Computed values

orthorhombic SrNiPd$_4$As$_3$ (Cmcm, orthorhombic); r²SCAN; ΔE$_f$: -0.61 eV atom⁻¹
V2ReRu9 (R3m); r²SCAN; ΔE$_f$: -0.10 eV atom⁻¹
tetragonal In$_2$SbP (P$\bar{4}$m2, tetragonal); SCAN; mean atomic volume: 29.9 Å^3/atom
Mn5RuO8 (C2/m); r²SCAN; mean atomic volume: 11.1 Å^3/atom
RuO2 (P42/mnm), -1.5% biaxial strain in the (001) plane; GFN1-xTB (tight binding); mean atomic volume: 10.3 Å^3/atom [experimental value: unstrained RuO2 (P42/mnm): volume 10.45 Å³/atom (diffraction)]
monoclinic NiP$_2$ (P2$_1$/c, monoclinic); GGA-PBE; ΔE$_f$: -0.41 eV atom⁻¹ [experimental value: NiP2 (C2/c): formation enthalpy -129 kJ/mol (powder, thermochemical tables)]
hexagonal diamond Si (P6$_3$/mmc, hexagonal), at 4 GPa; SCC-DFTB (tight binding); mean atomic volume: 19.6 Å^3/atom [experimental value: Si (Fd-3m) at ambient pressure: volume 20.02 Å³/atom (diffraction)]
orthorhombic BaAg$_2$ (Imma, orthorhombic); linear response in PBEsol; EPC constant λ: 0.20
monoclinic BiSb$_3$Se$_3$Te$_3$ (Cm, monoclinic), 2D sheet, 2 layers; MACE-MPA-0+D3(BJ) (machine-learned potential); cleavage energy: 0.45 J m⁻²
MgMnCl4 (Fdd2), transition: Néel; PBE force theorem; θ$_{CW}$ (magnetic force theorem): -241 K; force-theorem magnon bandwidth: 22 meV; force-theorem magnon velocity: 9.3 km/s
orthorhombic BaInAsS (Cmc2$_1$, orthorhombic); r²SCAN; mass per unit volume: 4.98 g cm⁻³; signed distance to the hull of all other phases (positive above): 128 meV per atom; E$_{coh}$: 3.84 eV atom⁻¹
tetragonal BaZr$_2$N$_3$I (P4/nmm, tetragonal); r2SCAN+rVV10; mass per unit volume: 5.90 g cm⁻³; signed distance to the hull of all other phases (positive above): 110 meV per atom; E$_{coh}$: 6.02 eV atom⁻¹; DOS at E$_F$: 0.19 per eV per atom